Simulation summary

We ran DFT-PBE on CaMnO2(OH)2 [C2/c, no. 15] and found that its calculated min. direct gap is 2.03 eV.
When As2SeS2 [Cmc2_1, no. 36] is calculated with r2SCAN+rVV10, the calculated min. direct gap is 2.00 eV.
We ran DFT-HSE06 on Rb2NaAu3Bi2 [R3m] and found that its calculated min. direct gap is 1.09 eV.
When CoF4 [P2/c, no. 13] is calculated with r2SCAN+U, the calculated min. direct gap is 1.33 eV.
We ran r2SCAN+rVV10 on YCuCdP2 [P2_1/m, no. 11] and found that its calculated min. direct gap is 0.72 eV.
When monoclinic GeAs is calculated with DFT-HSE06, the calculated min. direct gap is 0.74 eV. Experiment gives it a band gap of 0.8 eV (monoclinic layered, single crystal, 77 K, scanning tunnelling spectroscopy).
We ran DFT-r2SCAN on Pb(OH)3 [P1, no. 1] and found that its calculated min. direct gap is 2.56 eV.
We ran DFT-HSE06 on Cs2KSbF6 [P4/nmm, no. 129] and found that its calculated min. direct gap is 5.88 eV.
We ran DFT-HSE06 on CsGaOCl2 [Pbcm, no. 57] and found that its calculated min. direct gap is 5.55 eV.
When PON [Cc] is calculated with DFT-HSE06, the calculated min. direct gap is 6.99 eV.
When LiCaCl3 [R-3c, no. 167] is calculated with DFT-HSE06, the calculated min. direct gap is 7.00 eV.
When KCu3O2 [R-3m, no. 166] is calculated with DFT-r2SCAN, the calculated min. direct gap is 1.76 eV.
When Rb2BiCuCl6 [I4/m, no. 87] is calculated with HSEsol, the calculated min. direct gap is 3.23 eV, the mass density is 4.02 g/cm^3 and the energy above the lowest-energy combination of other phases is 26 meV per atom.
When SrSiAs2 [I-42d, no. 122] is calculated with r2SCANh, the calculated min. direct gap is 1.84 eV, the mass density is 4.34 g/cm^3 and the energy above the lowest-energy combination of other phases is 31 meV per atom.
When Na2SrSbH [P4/mmm] is calculated with DFT-HSE06, the calculated min. direct gap is 1.83 eV and the mass density is 3.56 g/cm^3.
We ran DFT-HSE06 on LiBr3·2H2O [P1, no. 1] and found that its calculated min. direct gap is 3.17 eV.